Computed values

Crystal  Symmetry  System  observed  Theory  Result
CoSe  Cmcm, #63  -  CoSe (hexagonal, P63/mmc): density 7.65 g/cm³ (298 K)  GGA-PBE  unit-cell edge length a 3.626 Å; cell length b 6.274 Å; c-axis lattice parameter 5.217 Å; mass per unit volume 7.717 g/cm^3; ⟨dNN⟩ 2.463 Å; shortest bond length from Se to its first coordination sphere 2.463 Å
CsCl-type CaHg  Pm-3m  -  a = 3.75 Å (cubic)  GGA-PBEsol  unit-cell edge length a 3.718 Å; mass per unit volume 7.774 g/cm^3; ⟨dNN⟩ 3.220 Å
bcc V  -  external pressure of 16 GPa  V (bcc, Im-3m) at ambient pressure: a = 3.023 Å (298 K, X-ray diffraction), density 6110 kg/m³ (292 K)  GGA-PBEsol  unit-cell edge length a 2.889 Å; mass per unit volume 7.013 g/cm^3; ⟨dNN⟩ 2.502 Å; shortest bond length from V to its first coordination sphere 2.502 Å; maximum first-shell V–neighbour separation r_max 2.502 Å; relative change in volume ΔV/V0 -6.916 %
AlN  F-43m  -  a = 4.37 Å (zincblende); AlN (wurtzite, P63mc): density 3.25 g/cm³ (300 K)  GGA-PBEsol  unit-cell edge length a 4.380 Å; mass per unit volume 3.240 g/cm^3; ⟨dNN⟩ 1.897 Å; average bond length from N to its 4 closest atoms 1.897 Å
ZrNi2Si2  I4/mmm, #139  -  a = 3.75, c = 9.68 Å (diffraction)  GGA-PBEsol  unit-cell edge length a 3.732 Å; c-axis lattice parameter 9.635 Å; mass per unit volume 6.552 g/cm^3; ⟨dNN⟩ 2.374 Å
ScGaN2  R-3m  -  -  GGA-PBEsol  unit-cell edge length a 3.105 Å; c-axis lattice parameter 14.75 Å; mass per unit volume 5.771 g/cm^3; ⟨dNN⟩ 2.162 Å; shortest bond length from N to its first coordination sphere 2.149 Å; maximum first-shell N–neighbour separation r_max 2.199 Å
Ge2Bi2Te5  Cm  -  Ge2Bi2Te5 (trigonal, P-3m1): density 7.17 g/cm³ (293 K, from X-ray cell)  GGA-PBE  unit-cell edge length a 13.94 Å; cell length b 6.101 Å; c-axis lattice parameter 9.867 Å; mass per unit volume 6.508 g/cm^3; ⟨dNN⟩ 2.881 Å; average bond length from Bi to its 6 closest atoms 3.171 Å
LiC  Immm, #71  -0.8% biaxial strain parallel to (001)  LiC (Immm): a = 3.652, b = 4.831, c = 5.434 Å (diffraction, on the paper's own axes); unstrained LiC (orthorhombic, Immm): density 1.3 g/cm³  GGA-PBEsol  unit-cell edge length a 3.544 Å; cell length b 4.767 Å; c-axis lattice parameter 5.318 Å; mass per unit volume 1.401 g/cm^3; ⟨dNN⟩ 1.712 Å; shortest bond length from C to its first coordination sphere 1.258 Å
IrAl3  P63/mmc, #194  -  c = 7.756 Å (Na3As type)  r²SCAN  unit-cell edge length a 4.270 Å; c-axis lattice parameter 7.746 Å; mass per unit volume 7.418 g/cm^3; ⟨dNN⟩ 2.509 Å; shortest bond length from Al to its first coordination sphere 2.465 Å; maximum first-shell Al–neighbour separation r_max 2.796 Å
CdF2  -  2D slab  -  PBE+D3(BJ)  unit-cell edge length a 3.523 Å; ⟨dNN⟩ 2.271 Å; thickness excluding van der Waals radii 2.023 Å
cubic CaF2  -  external pressure of 5 GPa  CaF2 (Fm-3m) at ambient pressure: a = 5.45 Å; CaF2 (cubic, Fm-3m) at ambient pressure: density 3.18 g/cm³ (293 K)  GGA-PBEsol  unit-cell edge length a 5.335 Å; mass per unit volume 3.415 g/cm^3; ⟨dNN⟩ 2.310 Å; shortest bond length from Ca to its first coordination sphere 2.310 Å; maximum first-shell Ca–neighbour separation r_max 2.310 Å; relative change in volume ΔV/V0 -4.962 %
HfSiTe  P4/nmm  Se substituting for Te, 1 in 8  -  r²SCAN+D3(BJ)  unit-cell edge length a 3.622 Å; c-axis lattice parameter 9.843 Å; average nearest-neighbor distance at the 4-coordinate dopant site 2.749 Å; ΔV_atom/V_atom -1.480 %